r²SCAN+rVV10 gives Br3 Ca1 Rb1 (space group Pnma, no. 62) an RMS atomic displacement (Rb, a axis, 298 K) of 0.184 angstrom, a root-mean-square displacement of rubidium atoms along b at 298 K of 0.185 angstrom, an rms thermal displacement of Rb atoms parallel to c at 298 K of 0.209 angstrom, an RMS atomic displacement (Ca, a axis, 298 K) of 0.125 angstrom, a root-mean-square displacement of calcium atoms along b at 298 K of 0.129 angstrom and an rms thermal displacement of Ca atoms parallel to c at 298 K of 0.136 angstrom. r2SCAN meta-GGA gives Ga2 La1 Mg1 Pt2 (space group P-3m1, no. 164) an unsigned quadrupole coupling constant (QCC) of Mg of 2.19 MHz, a highest Mg NQR frequency of 0.657 MHz, an EFG tensor eigenvalue V_zz for Ga of 8.67 ×10²¹ V/m², a gallium electric field gradient (EFG) asymmetry parameter of 0.00, an unsigned quadrupole coupling constant (QCC) of Ga of 35.8 MHz and a highest Ga NQR frequency of 17.9 MHz. r²SCAN+rVV10 gives C6 Pr1 Si1 (space group P6/mmm, no. 191) a G-modulus of 72 GPa and a Young's modulus (Y) of 185 GPa. r²SCAN + SOC gives hexagonal Rb3Bi (space group P63/mmc) (remark: The undoped crystal's own electrons and holes change the coefficient by 10 μV/K or more up to 10²⁰ per cm³ at 300 K, up to 10²¹ at 600 K and up to 10²¹ at 900 K, and the second set's often at heavier doping and lower temperature too. Those values, of which some even have their sign reversed, hang on the overlap, and on giving electrons and holes the same relaxation time. r2SCAN can close a real gap. HSE06 gives these bands no gap) an intrinsic conductivity per unit relaxation time (σ/τ) at room temperature of 1.6 ×10¹⁸ per Ω m s, an intrinsic conductivity per unit relaxation time (σ/τ) at T = 600 K of 4.0 ×10¹⁸ per Ω m s and an intrinsic conductivity per unit relaxation time (σ/τ) at T = 900 K of 6.7 ×10¹⁸ per Ω m s. r²SCAN+rVV10 predicts that As1 Ba1 Mg1 P1 Sr1 (space group Cmc21, no. 36) has an EFG tensor eigenvalue V_zz for As of -7.21 ×10²¹ V/m², an arsenic electric field gradient (EFG) asymmetry parameter of 0.80, an unsigned quadrupole coupling constant (QCC) of As of 54.2 MHz, a highest As NQR frequency of 29.9 MHz, an EFG tensor eigenvalue V_zz for P of -2.30 ×10²¹ V/m² and a phosphorus electric field gradient (EFG) asymmetry parameter of 0.22. GGA-PBEsol predicts that Sc2C (space group R-3m) has a Θ_D (elastic) of 472.8 K. r²SCAN+rVV10 gives Y8Bi3AsTe4 (space group R-3m) a bandgap calculated with spin–orbit coupling (SOC) of 0.00 eV. r2SCAN meta-GGA gives BaAu2SiS4 (space group I222) a computed min. direct gap of 1.84 eV. r2SCAN meta-GGA gives Ru1 Sb1 Tc5 (space group P21/m, no. 11) a density ρ of 10.31 g/cc, an E_hull (compound itself excluded from the hull) of 73 meV/atom, an atomization energy per atom of 5.74 eV/atom and a density of states at the Fermi level of 0.82 per eV per atom. r²SCAN + SOC gives At1 Sc1 Se1 (space group Pmmn, no. 59) a band gap E_g including spin-orbit coupling (r2SCAN) of 0.93 eV. rVV10 gives Hf2 Pt1 Se8 Sn1 (space group P2/m, no. 10) a heat of formation of -0.73 eV/atom. HSE06 hybrid DFT gives CuAl2Te3I (space group Cm) a computed min. direct gap of 2.04 eV, a bandgap calculated with spin–orbit coupling (SOC) of 1.92 eV and a computed SOC-corrected minimum direct gap of 1.96 eV. BEEF-vdW gives InAlZn2 (space group P4/mmm) (on the lattice of InAlSn2) a computed energy gap of 0.00 eV. r2SCAN meta-GGA gives a Pb contact to 4H-SiC(0001) a specific interfacial energy of 1.95 J/m2. r²SCAN+U predicts that Ba4 O12 Re2 Ti1 (space group R-3m, no. 166) has a magnetic moment at the Ti site of 0.22 μB and a magnetic moment at the Re site of 0.35 μB. r2SCAN meta-GGA predicts that Ba3 O9 Sc2 W1 (space group P-3m1, no. 164) (at T = 300 K) has a lattice thermal conductivity along the a axis of 5.1 W/(m·K), a lattice thermal conductivity along the b axis of 5.1 W/(m·K) and a lattice part of the thermal conductivity along c of 5.3 W/(m·K). r2SCAN meta-GGA predicts that Nb (space group P63/mmc, no. 194) has an average Bader charge of Nb of 0.00 e. r²SCAN-L gives δ-Al3Ni2 (space group P-3m1) (+4.5% shear strain between [1-100] and [11-20]) a near-Fermi-level density of states (DOS, window half-width ≈ 0.2 eV) of 0.256 states/eV per atom. r²SCAN+rVV10 predicts that a (0001)-oriented 6R-TaSe2 surface (top layer Se, then Ta) has an E_vac − E_F of 4.83 eV. Experiment gives TaSe2 (P63/mmc) a work function of 5.5 eV (film, 4 layers, in-situ ultraviolet photoemission). r²SCAN+rVV10 predicts that As3 Se2 Ta10 (space group Cmme, no. 67) has a bulk modulus of 99 GPa. r²SCAN + SOC predicts that Au2 Fe1 Ni1 (space group P4mm, no. 99) has a Ni orbital moment for magnetization along the c axis of 0.053 μB and a Ni orbital moment for magnetization along the a axis of 0.046 μB. r2SCAN meta-GGA predicts that BaH(OH) (space group P4/nmm) has a magnetization M of 0.00 μB per atom. r²SCAN shifted to the HSE06 gap + SOC gives Bi2 Li8 Po1 (space group Immm, no. 71) a computed absorption onset energy minus bandgap of 0.33 eV, a direct absorption onset at α = 10 μm⁻¹ of 2.16 eV, a direct absorption coefficient at 589 nm of 8.2 per μm and a maximum theoretical PV efficiency for a 0.5-micrometer-thick absorber (direct absorption only) of 15.2 %. HSE06 hybrid DFT predicts that Br2 Dy1 Gd1 S2 (space group Pmm2, no. 25) (remark: 4f levels left out) has a computed energy gap of 3.77 eV.